{"compound": "TiGeVO6", "space_group": "P42nm", "method": "r2SCAN+U", "remark": "without LO-TO splitting", "top zone-centre optical mode [1/cm]": 825}
{"compound": "cubic gallium(III) antimonide", "method": "r2SCAN+D3", "remark": "without LO-TO splitting", "top zone-centre optical mode [1/cm]": 228, "measured": "highest zone-centre phonon = 225.6 cm⁻¹ (zinc blende, Raman scattering)"}
{"compound": "InBNP", "space_group": "Pmc21", "method": "DFT (PBEsol)", "remark": "without LO-TO splitting", "top zone-centre optical mode [1/cm]": 894}
{"compound": "InGaAsP", "space_group": "P-4m2", "system": "+0.75% uniaxial strain along [001]", "method": "HISS", "remark": "without LO-TO splitting", "top zone-centre optical mode [1/cm]": 367}
{"compound": "C5H8Cl8Ta2O5", "space_group": "P21/c", "method": "rVV10", "remark": "without LO-TO splitting", "top zone-centre optical mode [1/cm]": 3135}
{"compound": "Mn2CoAl", "space_group": "F-43m", "system": "+4.5% shear strain between [110] and [001]", "method": "DFT (r2SCAN)", "remark": "without LO-TO splitting", "top zone-centre optical mode [1/cm]": 361}
{"compound": "TlSmS2", "space_group": "R-3m", "method": "r2SCAN+rVV10", "remark": "without LO-TO splitting", "top zone-centre optical mode [1/cm]": 268}
{"compound": "GaBNP", "space_group": "P3m1", "method": "hybrid DFT (HSE06)", "remark": "without LO-TO splitting", "top zone-centre optical mode [1/cm]": 1088}
{"compound": "scandium sesquiselenide (Sc2Se3)", "space_group": "Pnma", "method": "DFT (PBEsol)", "remark": "without LO-TO splitting", "top zone-centre optical mode [1/cm]": 278}
{"compound": "MgHg2Se3", "space_group": "Cc", "method": "SevenNet-0 (machine-learned potential)", "remark": "without LO-TO splitting", "top zone-centre optical mode [1/cm]": 255}
{"compound": "Sc3GaN4", "space_group": "Cmmm", "system": "-1.5% biaxial strain in the (010) plane", "method": "DFT (PBEsol)", "remark": "without LO-TO splitting", "top zone-centre optical mode [1/cm]": 687}
{"compound": "Mo2SiGe3", "space_group": "C2", "method": "MACE-MPA-0 (machine-learned potential)", "remark": "without LO-TO splitting", "top zone-centre optical mode [1/cm]": 285}